Calculated properties

crystal & space group & case & functional & remark & result & lab value \\
\hline
CaCoSi & P4/nmm & - & r2SCAN & - & bulk modulus 65 GPa & - \\
MgAlON & Pca21 & T = 600 K & r2SCAN & - & lattice thermal conductivity 30 W/(m K); isotopically pure lattice thermal conductivity 31 W/(m K); lattice thermal conductivity in 100 nm grains 20 W/(m K); lattice thermal diffusivity 9.1 mm²/s; isochoric heat capacity 3.32 MJ/(m³ K); heat capacity weighted anharmonic linewidth percent of frequency 0.88 & - \\
Sr2PtTeO6 & C2/m & electrons & r2SCAN + spin-orbit coupling & - & highest power factor over relaxation time (300 K) 14 ×10¹⁰ W/(m K² s); highest power factor over relaxation time (600 K) 33 ×10¹⁰ W/(m K² s); highest power factor over relaxation time (900 K) 47 ×10¹⁰ W/(m K² s) & - \\
ScMg5In2 & Amm2 & - & r2SCAN & - & elastic constant (C11) 92.2 GPa; elastic constant (C12) 25.6 GPa; elastic constant (C13) 33.9 GPa; elastic constant (C22) 99.0 GPa; elastic constant (C23) 29.1 GPa; elastic constant (C33) 81.3 GPa & - \\
Hf3V8Mo & P3m1 & - & r2SCAN & - & bulk modulus 170 GPa & - \\
Bi(0001) deposited on tetragonal zirconia-type ZrO2(101) & - & - & r2SCAN+rVV10 with HSE06 band edges & - & electron barrier 1.65 eV & - \\
InPS4 & I-4 & - & r2SCAN & - & theoretical band gap 2.87 eV & band gap = 3.44 eV \\
CsHg2PuBr8 & P-1 & - & r2SCAN+rVV10 & - & mean electron effective mass 13.00 electron masses & - \\
EuGe2O5 & C2/c & - & r2SCAN & - & field gradient Vzz (Eu) 22.6 ×10²¹ V/m²; field gradient's asymmetry (Eu) 0.17; quadrupole coupling size (Eu) 493 MHz; highest NQR line (Eu) 147 MHz & - \\
Cu2ZnGeTe4 & I-42m & - & HSE06 + spin-orbit coupling & - & hole mass in the heaviest direction 0.39 m_e; hole density of states mass 0.46 m_e; effective density of valence states at 300 K 7.7e+18 per cm³ & - \\
MgO (2 1 0) surface & Fm-3m & MgO termination above MgO & r2SCAN & - & empty surface states below conduction bottom 1.70 eV; tensile surface stress averaged over directions 1.5 N/m & - \\
Ga3AlN4 & I-42m & uniaxial strain ∥ [001]: -1.5% & PBEsol & - & energy relative to the unstrained cell 1.309 meV/atom; uniaxial stress, positive in tension -2.410 GPa & - \\
Ti5Co4Ag & P4/mmm & - & r2SCAN & - & mean Bader charge (Ti) 1.27 e; mean Bader charge (Co) -1.34 e; mean Bader charge (Ag) -0.98 e & - \\
LaZnInS3 & Pnma & - & r2SCAN shifted to the HSE06 gap & - & theoretical onset above band gap 0.40 eV; onset of direct absorption at 10 per μm 3.08 eV; direct absorption at 589 nm 0.42 per μm; efficiency of an ideal solar cell 0.5 μm thick by direct absorption 17.1 % & - \\
Cd2ZnSe2S & Cmc21 & N incorporated on the S sublattice (N_{S}) & r2SCAN+rVV10 with HSE06 band edges & further charges may be stable & transition level above valence band (0/-1) 0.28 eV; transition level below conduction band (0/-1) 1.74 eV & - \\
MgSn5 & P-62m & - & TM & - & density of states within about 0.2 eV of the Fermi level 0.485 states/eV per atom & - \\
FePt2Cu & I4/mmm & - & r2SCAN & - & bulk modulus 221 GPa & - \\
Cu2GaAlSe4 & I-4 & +5.4% shear strain between [110] and [001] & DD-r2SCANH & - & theoretical band gap 1.73 eV & unstrained CuAl0.5Ga0.5Se2 (alloy): band gap = 2.21 eV (single crystal, 10 K, from A exciton series, wavelength-modulated reflectivity) \\
CsGaUO2(PO4)2 & P-1 & - & r2SCAN & - & highest polar longitudinal frequency 1180 cm-1 & - \\
CaV4O8 & C2/m & - & r2SCAN+U & - & mean Bader basin volume (Ca) 13.2 Å³; mean Bader basin volume (V) 7.5 Å³; mean Bader basin volume (O) 15.1 Å³ & - \\
La4Rh3Ga16 & P4/mmm & - & r2SCAN & - & width of hyperbolic range 0.00 eV; mean interband ε2 from 800 to 2500 nm 36 & - \\
Sc3AsS (0 1 3) surface & Pnma & - & r2SCAN & - & adsorption energy of whole H2O in r2SCAN -1.22 eV & - \\
KPbPuBr6 & P42nm & - & r2SCAN+U & - & site moments (Pu) 4.82 μB & - \\
Ba2SrO3 & Fddd & - & r2SCAN & - & mean longitudinal polar phonon 51 meV & - \\
MnMoO4 & I-4 & - & r2SCAN+U+rVV10 & - & field gradient Vzz (Mn) 0.00 ×10²¹ V/m²; field gradient Vzz (Mo) 0.049 ×10²¹ V/m²; field gradient's asymmetry (Mo) 0.08; quadrupole coupling size (Mo) 0.026 MHz; highest NQR line (Mo) 0.008 MHz; field gradient Vzz (O) 3.66 ×10²¹ V/m² & - \\
TlCeAlS4 & P21/m & - & r2SCAN+rVV10 & - & hole mass (along b) 0.28 m_e; hole mass (along a) 1.3 m_e; hole mass (normal to the ab plane) 7.5 m_e & - \\
MgHgO2 (11-20) surface & R-3m & MgHgO2 termination above MgHgO2, from the bulk band edges & HSE06 & - & surface ionization energy 6.48 eV & - \\
Hg6SSe4Te & P3m1 & - & Stillinger-Weber (force field) & without LO-TO splitting & highest zone-center phonon frequency 331 cm⁻¹ & - \\
HfZr3VN5 & I4mm & (110) surface, 4.5 Å film & HSE06 & not the ground state & theoretical band gap 0.00 eV & - \\
PtSi2 & C2/m & - & r2SCAN & metallic, and in good metals electrons carry most of the heat & bulk over shear modulus 2.83; longitudinal sound speed 5.17 km/s; transverse sound speed 2.53 km/s; mean sound speed 2.84 km/s; Debye temperature 338 K; minimum lattice thermal conductivity 0.91 W/(m K) & - \\
Hf2MoO6 & P-1 & (010) surface, ending in Hf over O & r2SCAN+U & - & surface energy 1.23 J/m² & - \\
Ag12Sb4S13 & I-43m & - & r2SCAN & - & states at Fermi level with spin-orbit coupling 0.78 per eV per atom & - \\